DFT results

At the rev-vdW-DF2 level, intermetallic Pt7Cu in Fm-3m shows an atomic volume of 15.1 A^3/atom. As measured, it has a volume of 14.77 Å³/atom (diffraction).